DFT results

- BAlSb2 (#8): AM05 volume per atom 19.4 Å³ per atom
- RbLiHfS3 (#63), Co at the Hf position: r2SCAN with HSE06 band edges emission FWHM at 300 K for electron capture in charge state -1 0.49 eV
- Y3Ni2 (#148): r2SCAN imaginary part of the dielectric constant due to interband transitions at 3 eV 12, imaginary part of the dielectric constant due to interband transitions at 5 eV 4.1
- RaAg2SnS4 (#23): HSE06 computed minimum direct band gap 2.03 eV, computed electronic band gap E_g with SOC included 1.44 eV, computed minimum direct band gap with spin-orbit coupling 2.03 eV
- Zr3TaO3NS4 (#12): r2SCAN ρ_calc 5.23 g/cc, formation energy with respect to competing phases 86 meV per atom, cohesive energy of the solid 6.50 eV atom⁻¹
- tungsten dichloride dioxide (#26), conduction-band electrons: r2SCAN with spin–orbit coupling peak relaxation-time-normalized power factor at 300 K 7.6 ×10¹⁰ W/(m K² s), peak relaxation-time-normalized power factor at 600 K 14 ×10¹⁰ W/(m K² s), peak relaxation-time-normalized power factor at 900 K 21 ×10¹⁰ W/(m K² s)
- barium stannate (#148): r2SCAN shear modulus G 39.8 GPa, E 106 GPa, Poisson's ratio σ 0.33, ρ_calc 6.24 g/cc, incompressibility K 98.8 GPa, universal anisotropy index A^U 1.1 [experiment: BaSnO3 (Pm-3m): shear modulus = 99.9 GPa (polycrystal, 95% dense, ultrasonic pulse-echo), Poisson's ratio = 0.22 (ceramic, 298 K, 95% dense, derived from measured E and G), density = 7.24 g/cm³, bulk modulus = 145.87 GPa (ceramic, 298 K, 95% dense, derived from measured E and G); BaSnO3 (cubic, Pm-3m): Young's modulus = 244 GPa (ceramic)]
- C49 hafnium disilicide (#63), at 600 K: r2SCAN median mean free path of heat-carrying phonons 32 nm, κ-weighted median phonon speed 3.1 km s⁻¹, median τ of heat-carrying phonons 10 ps
- ordered ZnS0.125Se0.25Te0.625 (#25): Stillinger-Weber (force field) lowest zone-centre optic mode frequency (negative when imaginary) 37.89 1/cm
- Zn3CoAl8O16 (#115), at 300 K: r2SCAN+U frequency ω at which the normalized cumulative κ_L of 100 nm grains reaches 50% 133 1/cm, frequency ω at which the normalized cumulative κ_L of 100 nm grains reaches 90% 376 1/cm
- Ba2SnTe2S2 (#11), at 300 K: r2SCAN+rVV10 intragranular κ_lat along the a axis (grain size 100 nm) 0.54 W/m·K, κ_L along b in a single 100 nm grain 0.68 W/m·K, lattice thermal conductivity along the c axis within a single 100 nm grain 0.63 W/m·K
- La3Zn2Si2 (Immm): r2SCAN total magnetic moment per atom 0.00 Bohr magnetons per atom
- NbMoN2 (#162): HSE06 computed band-gap energy 0.00 eV
- WNiSi (#62): r2SCAN shear modulus G 110 GPa, E 291 GPa
- TlAgAlF7 (Imma): r2SCAN+rVV10 ρ_calc 4.99 g/cc, formation energy with respect to competing phases 108 meV per atom, cohesive energy of the solid 4.07 eV atom⁻¹
- NaCu3Te2 (#166), holes in the valence band: HSE06 with spin–orbit coupling peak relaxation-time-normalized power factor at 300 K 3.8 ×10¹⁰ W/(m K² s), peak relaxation-time-normalized power factor at 600 K 14 ×10¹⁰ W/(m K² s), peak relaxation-time-normalized power factor at 900 K 33 ×10¹⁰ W/(m K² s)
- Cs2AgPdF6 (#225): r2SCAN volume per atom 17.2 Å³ per atom
- Al6N5As (#157): r2SCAN computed band-gap energy 3.46 eV
- Y3Pd2Si3 (#63): r2SCAN incompressibility 103 GPa
- NaCeTeS (#160): r2SCAN+rVV10 NN Ce–S separation 2.88 angstrom, NN Na–S separation 3.06 angstrom, NN Na–Te separation 3.15 angstrom
- C28F14O6 (P21/c): r2SCAN+D3(BJ) computed smallest direct gap 1.010 eV
- TmZnAl (#194): r2SCAN Tm 5d projected DOS at the Fermi level (states/eV per Tm atom) 1.17, Zn 3d projected DOS at the Fermi level (states/eV per Zn atom) 0.027, Al 3p projected DOS at the Fermi level (states/eV per Al atom) 0.42
- Ta2WVTe8 (#156), -0.8% biaxial strain in the (0001) plane: r2SCAN+rVV10 (remark: doubtful) electronic density of states near the Fermi level (within about 0.4 eV) 0.458 states/eV per atom, ΔE vs. the undeformed cell 1.597 meV per atom
- Ni4Pd2Pt (#65): r2SCAN imaginary part of the dielectric constant due to interband transitions at 0.5 eV 122, imaginary part of the dielectric constant due to interband transitions at 0.75 eV 66, imaginary part of the dielectric constant due to interband transitions at 1 eV 43, imaginary part of the dielectric constant due to interband transitions at 1.25 eV 34, imaginary part of the dielectric constant due to interband transitions at 1.5 eV 30, imaginary part of the dielectric constant due to interband transitions at 2 eV 17
- BaAu4As2 (C2/m): r2SCAN+rVV10 CIELAB lightness 76, a* (CIELAB colour) -4, CIELAB b* 2, CIELAB chroma C* 4
- NaTa10Nb4W7Bi2 (#123): r2SCAN E_form -0.07 eV atom⁻¹
- MgCoCu (Imma): r2SCAN ρ_calc 5.91 g/cc, formation energy with respect to competing phases 101 meV per atom, cohesive energy of the solid 3.42 eV atom⁻¹, N(E_F) 0.53 per eV per atom
- chalcopyrite silver aluminum sulfide (#122): r2SCAN-L cell length a 5.753 angstrom, cell parameter along the c axis 10.289 angstrom [experiment: a = 5.707, c = 10.28 Å (chalcopyrite, 298 K)]
- Ca2La2N3 (#12): r2SCAN volume scaling exponent of the magnetic moment -0.11, incompressibility K 73.8 GPa
- AgCu2ThCl8 (#2): r2SCAN+rVV10 energy above the convex hull 64 meV per atom, cohesive energy of the solid 3.80 eV atom⁻¹, ρ_calc 4.12 g/cc, heat of formation with spin-orbit effects included -1.438 eV atom⁻¹
- CaPdPO6 (#149), -3.6% biaxial strain in the (0001) plane: LDA (remark: doubtful: the average over energy may be far from the value at the Fermi level itself, and can even change the other way) electronic density of states near the Fermi level (within about 0.2 eV) 0.683 states/eV per atom
- SrCa2NAs (#123), on the lattice of SrCa2NSb: r2SCAN lowest zone-centre optic mode frequency (negative when imaginary) -34.54 1/cm